Calculated properties

At the r2SCAN+rVV10 level, CsRbNi<sub>2</sub>Cl<sub>6</sub> in P-6m2 shows a largest atomic spin magnetic moment of 1.600 μ_B.
According to GGA-PBEsol, CdZnTe2 in R3m has a bulk modulus B<sub>0</sub> of 45 GPa.
At the r2SCAN meta-GGA level, NaNi2FeO6 in Cmcm shows an enthalpy of formation of -1.3 eV atom⁻¹.
According to r2SCAN meta-GGA, BaCdTl in Pnma has a ρ of 7.59 g/cm3, a formation energy with respect to competing phases of -13 meV atom⁻¹, an atomization energy per atom of 2.19 eV atom⁻¹ and a N(E<sub>F</sub>) of 0.74 per eV per atom.
According to r2SCAN meta-GGA, BeBC<sub>3</sub>N<sub>3</sub> in R3m has a magnetic moment of 0.0 μB/atom.
According to GGA-PBE, Cs<sub>2</sub>LuCl<sub>5</sub> in Fddd has an enthalpy of formation of -2.2 eV atom⁻¹.
According to GGA-PBEsol, 3R-calcium disilicide in R-3m (remark: without LO-TO splitting) has a highest-frequency Γ mode without LO–TO splitting of 419 cm⁻¹. When CaSi2 (layered Zintl phase, R-3m) is measured, the highest zone-centre phonon is 415 cm⁻¹ (powder, Raman spectroscopy).
At the GGA-PBEsol level, ordered Si<sub>0.5</sub>Ge<sub>0.5</sub>O<sub>2</sub> in I4<sub>1</sub>md shows a volume of 9 Å³/atom.
At the r2SCAN+rVV10 level, BaAgP<sub>3</sub>O<sub>9</sub> in P2<sub>1</sub>2<sub>1</sub>2<sub>1</sub> shows a volume of 14 Å³/atom. In the lab, BaAgP3O9 (P212121) shows a volume of 14.38 Å³/atom (diffraction).
At the r2SCAN meta-GGA level, K<sub>2</sub>CuO<sub>3</sub> in Cmcm shows a ρ of 2.97 g/cm3, a formation energy with respect to competing phases of 210 meV atom⁻¹ and an atomization energy per atom of 3.31 eV atom⁻¹.
At the r2SCAN+rVV10 level, nickel(I) iodide in F-43m shows a volume of 24 Å³/atom.
At the r2SCAN meta-GGA level, YIr<sub>4</sub>B<sub>4</sub> in P4<sub>2</sub>/n shows a calculated E<sub>g</sub> of 0.0 eV.
At the r2SCAN meta-GGA level, B11 TiAu in P4/nmm shows a volume of 17 Å³/atom. Measurements on TiAu (Pm-3m) find a volume of 17.23 Å³/atom (diffraction).
According to r2SCAN meta-GGA, cubic NaMn<sub>7</sub>O<sub>12</sub> has a ρ of 5.13 g/cm3, a formation energy with respect to competing phases of -3 meV atom⁻¹, an atomization energy per atom of 4.96 eV atom⁻¹ and a N(E<sub>F</sub>) of 0.20 per eV per atom.
At the r2SCAN+rVV10 level, lithium monoboride in P6<sub>3</sub>/mmc shows a G-modulus of 44 GPa and an E of 110 GPa.
At the PET-MAD-S 1.6 (machine-learned potential) level, a neutral In-on-Li antisite in LiCuIn2Te4 in I-4 (under +2% of biaxial strain in the (001) plane, 32-atom cell, from the pure elements) shows a formation energy of 2.1 eV.
According to GGA-PBEsol, Ag2Cd in R-3m (on the lattice of Ag2In) (remark: doubtful) has a mean carrier speed at the Fermi energy of 11.55 10⁵ m/s.
According to r2SCAN meta-GGA, TiMo in P2<sub>1</sub>/m has a volume of 16 Å³/atom.
At the r2SCAN meta-GGA level, Ba<sub>2</sub>Cu<sub>5</sub>P<sub>7</sub> in P-4m2 shows a magnetic moment of 0.0 μB/atom.
At the r2SCAN meta-GGA level, K<sub>2</sub>Sr<sub>2</sub>W<sub>3</sub>O<sub>12</sub> in C222 shows a ρ of 4.45 g/cm3, a formation energy with respect to competing phases of 82 meV atom⁻¹ and an atomization energy per atom of 5.95 eV atom⁻¹.
According to GGA-PBEsol, AgGa in P-6m2 has a mean carrier speed at the Fermi energy of 11.72 10⁵ m/s, an isotropically averaged Drude plasma energy of 7.689 eV, a basal-plane Drude plasma energy ħω_p of 7.624 eV, a c-axis Drude plasma frequency of 7.819 eV, a direction-averaged ρλ of 10.43 10⁻¹⁶ Ω m² and a ρ<sub>0λ</sub> within the basal plane of 10.54 10⁻¹⁶ Ω m².
At the DFT-LDA level, a 2D slab of Mg<sub>3</sub>ICl<sub>5</sub> in P31m (2 layers) shows an energy of cleavage of 0.1 J/m^2.
According to PW91, a 2D slab of cadmium diiodide (+1% biaxial strain in its plane) has a conduction-band effective mass of 0.51 m_0.
According to GGA-PBEsol, rock-salt sodium hydride has an elastic stiffness constant C<sub>44</sub> of 22.45 GPa, a Poisson's ratio from the Hill-averaged bulk and shear moduli of 0.170, a longitudinal wave speed c<sub>L</sub> in a polycrystal of 5.956 km s⁻¹, a polycrystalline shear wave velocity of 3.756 km s⁻¹ and an elastic Debye temperature θ<sub>D</sub> of 513.6 K.
At the Boltzmann transport at a constant relaxation time (r2SCAN's bands fitted to HSE06's, with spin-orbit coupling) level, Li4SrSb2 in P63/mmc (temperature: 600, bands: hse06, doping: 20) shows a S (p-type, 10²⁰ cm⁻³, 600 K, constant τ) of 151 μV/K, a hole conductivity effective mass m*<sub>c</sub> (p = 10²⁰ cm⁻³, T = 600 K) of 0.59 m_0, a p-type N<sub>v</sub>*K* at 600 K and a carrier density of 10²⁰ cm⁻³ of 1.2, a maximum p-type power factor at 600 K (τ = 10 fs) of 23.1 μW/(cm K²), a p-type PF_max (best axis, 600 K, τ = 10 fs) of 40.6 μW/(cm K²) and a best-to-worst-axis S²σ ratio at 600 K, at the hole concentration that maximizes the best-axis S²σ of 2.3.
According to HSE06 hybrid DFT, Rb<sub>2</sub>CrF<sub>4</sub> in P4/mmm has a maximum local magnetic moment of 2.90 μ_B, a volume magnetization μ<sub>0M</sub> of 0.00 T and an energy by which FM order is favored over the best competing order of -75 meV per magnetic atom.
At the r2SCAN meta-GGA level, Ba<sub>2</sub>Au<sub>2</sub>Pb in P4/mbm shows a ρ of 9.08 g/cm3, a formation energy with respect to competing phases of 55 meV atom⁻¹, an atomization energy per atom of 3.50 eV atom⁻¹ and a N(E<sub>F</sub>) of 0.50 per eV per atom.
At the r2SCAN+rVV10 level, ordered Hg<sub>0.5</sub>Cd<sub>0.5</sub>P<sub>2</sub> in Pc (remark: without LO-TO splitting) shows a highest-frequency Γ mode without LO–TO splitting of 468 cm⁻¹.
According to r2SCAN, MoTe2, doped with 10^18.5 cm⁻³ Nb, grown at 650 °C with anion share 0.3 has a log₁₀ of the hole density in cm⁻³ of 18.35 and a thermodynamic supersaturation of -0.774 eV.
At the r2SCAN meta-GGA level, ScPd<sub>2</sub>CuAu<sub>6</sub> in Cmmm shows a ρ of 15.09 g/cm3, an atomization energy per atom of 3.99 eV atom⁻¹ and a N(E<sub>F</sub>) of 0.29 per eV per atom.
According to GGA-PBEsol, Ba2BeN2 in I4/mmm has a minimum optical phonon frequency ω<sub>min</sub> at the Γ point (imaginary modes negative) of 70.00 cm⁻¹.
According to r2SCAN meta-GGA, Lu<sub>2</sub>Co<sub>7</sub>Pd<sub>5</sub> in I4/mmm has a volume of 14 Å³/atom.